Simulation summary

formula	space group	system	method	result	experiment
Ge1 Rb1 S4 Y1	P21/m, no. 11	-	r2SCAN+rVV10	E_form -1.48 eV per atom	-
Ce1 In3 Te6 Y2	C2/m, no. 12	-	r2SCAN+rVV10	electric field gradient (EFG) Vzz at yttrium nuclei -0.60 ×10²¹ V/m²; asymmetry parameter of the electric field gradient at Y 0.48	-
Nb1 Se8 V1 Y2	I-4, no. 82	-	r2SCAN meta-GGA	E_form -1.17 eV per atom	-
Rh6 Ta1 V1	P4/mmm, no. 123	neutral vanadium-on-Ta antisite, 32-atom host supercell, chemical potentials taken from the elemental phases	DFT (PBEsol)	ΔEf 0.90 eV	-
Ge1 S4 Tl4	Cc, no. 9	-	r2SCAN+rVV10 shifted to the HSE06 gap	refractive index extrapolated to infinite wavelength 2.78; high-frequency dielectric constant 7.72; refractive index n (λ = 589 nm) 3.12; static electronic birefringence 0.113; birefringence value (Δn) at λ = 589 nm 0.184; optical absorption edge at 1 μm⁻¹ (direct transitions only) 2.54 eV	-
C1 Si4	Imm2, no. 44	-	r2SCAN meta-GGA	electronic density of states near the Fermi level (within about 0.4 eV) 0.054 states/eV per atom	-
Ni1 Rb1 S4 U2	Cmcm, no. 63	-	r2SCAN meta-GGA	electric field gradient (EFG) Vzz at rubidium nuclei -2.91 ×10²¹ V/m²; asymmetry parameter of the electric field gradient at Rb 0.36; Rb quadrupolar coupling constant CQ (absolute value) 9.39 MHz; highest nuclear quadrupole resonance frequency of rubidium 4.79 MHz; electric field gradient (EFG) Vzz at nickel nuclei 4.97 ×10²¹ V/m²; asymmetry parameter of the electric field gradient at Ni 0.02	-
ordered Hf2Ga0.5Al0.5	P4/mcc, no. 124	-	r2SCAN meta-GGA	⟨q_Bader⟩(Hf) 0.72 e; ⟨q_Bader⟩(Ga) -1.56 e; ⟨q_Bader⟩(Al) -1.31 e	-
skutterudite RhSb3	-	-	r2SCAN meta-GGA	vibrational Helmholtz energy A_vib at 50 K 27 meV/atom; vibrational Helmholtz energy A_vib at 100 K 23 meV/atom; vibrational Helmholtz energy A_vib at 200 K 3 meV/atom; vibrational Helmholtz energy A_vib at 298 K -29 meV/atom; vibrational Helmholtz energy A_vib at 600 K -169 meV/atom; vibrational Helmholtz energy A_vib at 1000 K -415 meV/atom	-
As2 Cr1 O8 Ra1	C2/m, no. 12	-	r2SCAN+U shifted to the HSE06 gap	refractive index extrapolated to infinite wavelength 1.93; high-frequency dielectric constant 3.72; refractive index n (λ = 589 nm) 2.03; static electronic birefringence 0.182; birefringence value (Δn) at λ = 589 nm 0.323; optical absorption edge at 1 μm⁻¹ (direct transitions only) 2.46 eV	-
alpha-Bi2Te3	-	-	r2SCAN+rVV10	pressure coefficient dω/dp of the highest optical phonon 2.2 cm-1/GPa; Grüneisen constant of the highest-frequency vibration 0.40; minimum of −∂ln ωi/∂ln V over modes with ωi ≥ 50 cm-1 0.2; bulk modulus (K) 27 GPa	bulk modulus = 32.5 GPa (alpha, rhombohedral tetradymite)
Ag1 Au1 F4	I4/mcm, no. 140	-	r2SCAN meta-GGA	effective hole mass parallel to the ab plane 3.8 mₑ; hole effective mass along c 5.3 mₑ	-